We ran DFT-r2SCAN on Ca4AsPO [I4mm] and found that its bulk elastic modulus is 63 GPa.
We ran DFT-r2SCAN on a (101) slab of tetragonal ordered AgIn0.5Ga0.5S2 [I-4] (top layer Ag, then S and, on the other side, top layer S, then Ga) and found that its average surface energy is 0.43 J m-2 and its directionally averaged mean tensile surface stress f is 0.0 N/m.
We ran DFT-r2SCAN on tetragonal Mg2Pd4Pt2B [I4/mmm] and found that its reflectance at 450 nm is 58 %, its reflectance at 550 nm is 63 %, its reflectance at 633 nm is 67 % and its reflectance at 650 nm is 67 %.
We ran DFT-r2SCAN on NaNb10O18 [P21/c] and found that its electron DOS effective mass is 0.75 m0, its conduction-band effective DOS at room temperature is 1.6e+19 per cm³, its spacing of the two lowest conduction bands in the spin channel of the CBM is 0.18 eV, its E_CBM(opposite spin) − E_CBM is 0.05 eV, its effective mass of holes is 12 m0 and its valence band DOS mass is 4.9 m0.
We ran r2SCAN+U shifted to the HSE06 gap on triclinic Cr7TiO12 [P1] and found that its calculated onset energy in excess of the band gap Eg is 0.09 eV, its absorption threshold for vertical transitions at α = 10 μm⁻¹ is 4.12 eV, its absorption coefficient at 589 nm from direct transitions is 1.6 per μm and its limiting efficiency of a 0.5-micrometre-thick solar cell based on the direct absorption spectrum is 20.1 %.
We ran r2SCAN+rVV10 and r2SCAN on orthorhombic germanium difluoride [P212121] and found that its C11 is 23.1 GPa, its C12 is 20.1 GPa, its C13 is 7.7 GPa, its C22 is 46.2 GPa, its C23 is 10.7 GPa and its C33 is 40.3 GPa.
We ran DFT-r2SCAN on tetragonal PZT 50/50 [P4mm] (remark: has imaginary modes) and found that its electronic dielectric constant is 5.91, its index of refraction is 2.43, its birefringence is 0.065, its reflectance R (hν < Eg) is 0.174, its electronic polarisability is 20.3 Å³ per formula unit and its highest polar LO phonon frequency is 830 1/cm. In experiments on PbZr0.5Ti0.5O3 (alloy, P4mm), the refractive index is 2.54 (film, ellipsometry at 633 nm). In experiments on PbZr0.5Ti0.5O3 (perovskite, P4mm), the electronic permittivity is 5.64 (film, spectroscopic ellipsometry).
When monoclinic Na2Sc2ZrS6 [C2/m] is calculated with r2SCAN shifted to the HSE06 gap, the long-wavelength index of refraction is 2.42, the electronic dielectric constant is 5.84, the index of refraction at 589 nm is 2.61, the long-wavelength birefringence is 0.250, the optical anisotropy Δn (589 nm) is 0.351 and the absorption threshold for vertical transitions at α = 1 μm⁻¹ is 3.15 eV.